First-principles data

When Hf3 N1 Zn3 in Fd$\bar{3}$m (for T = 300 K) is calculated with r2SCAN (remark: metallic, and in good metals electrons carry most of the heat; the lattice part leaves out scattering by electrons, so may be too high), the lattice thermal conductivity is 4.7 W/m-K, the k$_{L}$ (no isotope scattering) is 4.8 W/m-K, the phonon thermal conductivity for a grain size of 100 nm is 3.1 W/m-K, the lattice thermal diffusivity is 1.9 mm²/s, the volumetric specific heat at constant volume is 2.49 MJ/(m³ K) and the heat-capacity-weighted anharmonic linewidth (% of frequency) is 0.61.
When Na3AlV2O8 in P-3m1 is calculated with r2SCAN, the m* of holes parallel to the (001) plane is 1.9 m_0 and the m$_{h}$* along c is 12 m_0.
We ran r²SCAN shifted to the HSE06 gap on F5 Fr3 Li2 in Fmm2 and found that its energy at which direct absorption first reaches 1 per micrometre is 7.26 eV, its calculated absorption onset relative to the band gap is 0.46 eV, its energy at which direct absorption first reaches 10 per micrometre is 8.55 eV, its coefficient of direct absorption for 589 nm light is 0.00 per μm and its photovoltaic efficiency limit of a 0.5 μm film from direct optical transitions is 0.0 %.
We ran optB86b-vdW on S1 Ta1 in I4$_{1}$md and found that its average DOS within approximately ±0.2 eV of the Fermi level is 0.491 states/eV per atom and its Fermi-surface average of v$_{F}$ is 5.131 10⁵ m/s.
When B1 La2 Pd6 in P$\bar{3}$m1 is calculated with r2SCAN, the formation energy is -0.72 eV per atom.
When B4 O7 Sr1 in Pmn2$_{1}$ (for T = 600 K) is calculated with r2SCAN, the a-axis lattice thermal conductivity of a single 100 nm grain is 4.6 W/m-K, the b-axis lattice thermal conductivity of a single 100 nm grain is 5.7 W/m-K and the κ$_{L}$ ∥ c (within one 100 nm grain) is 5.8 W/m-K.
When Cu24 Dy4 Na3 Ni1 O32 in R$\bar{3}$ is calculated with r²SCAN+U (remark: 4f moments left out; the magnetic order is undecided), the total magnetic moment per atom is 0.01 μ_B/atom.
When Al2 Ir1 V1 in P4/mmm is calculated with r2SCAN, the ρλ along the worst axis is 46.0 ×10⁻¹⁶ Ω m².
We ran r2SCAN on orthorhombic RuB$_{2}$ (-0.5% biaxial strain parallel to (100)) and found that its volume is 8.9 Å³ per atom. When unstrained RuB2 (Pmmn) is measured, the volume is 8.97 Å³/atom (diffraction).
When a-FeCoB (atomic ratio Fe:Co:B = 78:9:13) is calculated with r2SCAN (remark: a learned potential made the glass; some cells are partly ordered), the specific heat capacity in the harmonic approximation at 500 K is 0.472 J/(g K) and the specific heat capacity in the harmonic approximation at 600 K is 0.479 J/(g K).
When Lu2Mn2O7 in Fd-3m is calculated with r²SCAN+U, the highest magnetic moment on any atom is 2.69 Bohr magnetons, the J$_{s}$ is 0.59 T and the lowest energy among non-FM spin configurations, referenced to FM is 5 meV per magnetic atom. Experimentally, it has a saturation moment per atom of 0.4727 μB (powder, 5 K, magnetization versus field).
We ran r²SCAN+rVV10 shifted to the HSE06 gap on C$_{24}$H$_{16}$Cu$_{2}$FeI$_{4}$N$_{8}$ in P$\bar{1}$ and found that its refractive index at 589 nm in a direction 23° from the a axis is 1.86, its index of refraction at 589 nm along a principal axis tilted 15° from b is 2.03 and its refractive index (589 nm, 26° from c) is 2.24.
We ran an estimate of Ce³⁺'s light (r²SCAN+U ΔSCF and a learned potential's force constants) on Al2 Ca3 O6 in I4/mmm and found that its Ce(III) luminescence Stokes shift (est.) is 0.25 eV.
We ran r2SCAN on H2 Nb3 Sn1 in Ama2 and found that its unscreened plasma energy of the conduction electrons is 4.11 eV, its energy of the lowest plasmon mode is 19.47 eV, its percentage of solar radiation absorbed by an opaque slab is 42 %, its VLT (10 nm film) is 15 %, its bandwidth of hyperbolic dispersion is 0.00 eV and its average interband ε₂ between 800 and 2500 nm is 29.
When Co1 Fe2 Pt5 in Pbam is calculated with r2SCAN, the mean Bader charge on iron atoms is 0.96 e, the mean Bader charge on cobalt atoms is 0.50 e and the mean Bader charge on platinum atoms is -0.48 e.
When Ba1 Bi4 O12 Sr1 in C2/m (+1.6% biaxial strain parallel to (001)) is calculated with PBEsol, the volume is 16.9 Å³ per atom.
When a neutral Cr vacancy in V2Cr2GaSe8 in Imm2 (26-atom cell) is calculated with PBEsol+DMFT, the largest paramagnetic-state d-shell local moment at long times is 3.179 Bohr magnetons and the maximum equal-time d-shell moment is 3.415 Bohr magnetons.
We ran HSE06 with spin–orbit coupling on valence-band holes in N1 Sb1 Sr4 Te1 in Cmcm and found that its thermopower S with 1e+18 carriers/cm³ at 900 K is 611 μV K⁻¹, its thermopower S with 1e+19 carriers/cm³ at 900 K is 420 μV K⁻¹, its thermopower S with 1e+20 carriers/cm³ at 900 K is 235 μV K⁻¹ and its thermopower S with 1e+21 carriers/cm³ at 900 K is 95 μV K⁻¹.
When conduction-band electrons in Cu1 Ge1 Hf1 in I4/mmm is calculated with HSE06 with spin–orbit coupling, the thermopower S with 1e+18 carriers/cm³ at 300 K is -2 μV K⁻¹, the thermopower S with 1e+19 carriers/cm³ at 300 K is -2 μV K⁻¹, the thermopower S with 1e+20 carriers/cm³ at 300 K is -2 μV K⁻¹ and the thermopower S with 1e+21 carriers/cm³ at 300 K is -1 μV K⁻¹.
When the (10-1) surface of LiZr2N3 in C2/c is calculated with r2SCAN, the surface ionization potential (IP) is 4.53 eV.
We ran r2SCAN on Ti3Cr3SnGeSi in P-6 and found that its bulk modulus K is 118 GPa.
We ran PBEsol+DMFT at 600 K with a fixed double counting, paramagnetic on Co1 Cr1 Er1 Si2 in P4/mmm (remark: 4f levels left out; 4f moments left out) and found that its DMFT gap in the paramagnetic phase is 0.0 eV, its DMFT mass renormalization is 3.02, its coefficient of the T-linear electronic heat capacity per formula unit in DMFT is 44.1 mJ/(mol K²), its instantaneous on-site magnetic moment m$_{inst}$ (DMFT) is 2.7 Bohr magnetons and its local magnetic moment at long times in dynamical mean-field theory is 1.87 Bohr magnetons.
We ran r²SCAN+rVV10 on Ba4 H1 I1 N2 in R$\bar{3}$m and found that its E_above_hull is 16 meV per atom, its crystal binding energy relative to isolated atoms is 3.79 eV per atom, its density is 5.36 g cm⁻³ and its DFT+SOC formation energy is -1.004 eV per atom.
We ran r2SCAN on Ba4 F24 H1 P3 in P$\bar{1}$ and found that its closest H–F contact distance is 1.14 Å, its closest P–F contact distance is 1.60 Å and its closest Ba–F contact distance is 2.53 Å.
We ran r²SCAN+rVV10 on orthorhombic MoO$_{3}$ (100) on a rhombohedral KPrO$_{2}$ (10$\bar{1}$4) substrate and found that its ideal work of separation is 0.667 J/m², its d$_{min}$ (film–substrate) is 2.75 Å and its interface dipole Δ is 2.67 eV.
We ran r2SCAN on Co3 Mn1 in I4/mmm and found that its bandwidth of hyperbolic dispersion is 0.00 eV and its average interband ε₂ between 800 and 2500 nm is 42.
We ran r²SCAN+rVV10 on ScPuBr4 in P-1 and found that its E_above_hull is 52 meV per atom, its crystal binding energy relative to isolated atoms is 4.06 eV per atom, its density is 5.64 g cm⁻³ and its DFT+SOC formation energy is -1.713 eV per atom.
We ran r²SCAN with HSE06 band edges on a native Ti interstitial in LiNbO3-type MgTiO$_{3}$ in R3c (remark: further charges may be stable) and found that its ε(4+/3+) − E$_{v}$ is 2.96 eV, its E$_{c}$ − ε(4+/3+) is 2.15 eV, its ε(3+/2+) − E$_{v}$ is 3.57 eV and its E$_{c}$ − ε(3+/2+) is 1.54 eV.
When monoclinic GaTe in C2/m is calculated with HSE06 with spin–orbit coupling, the thermoelectric power of the undoped crystal at 900 K is -240 μV K⁻¹.
We ran r²SCAN+rVV10 shifted to the HSE06 gap on Br6 Cd2 Sr1 in C2/m and found that its energy at which direct absorption first reaches 1 per micrometre is 3.96 eV, its calculated absorption onset relative to the band gap is 0.05 eV, its energy at which direct absorption first reaches 10 per micrometre is 4.67 eV, its coefficient of direct absorption for 589 nm light is 0.00 per μm and its photovoltaic efficiency limit of a 0.5 μm film from direct optical transitions is 0.0 %.
When Co9 Sc2 Ta1 in R$\bar{3}$m is calculated with r2SCAN, the density of states at the Fermi level is 1.10 per eV per atom.
We ran r2SCAN on Mg4 Pd5 Y1 in P4/mmm and found that its calculated electronic band gap is 0.00 eV.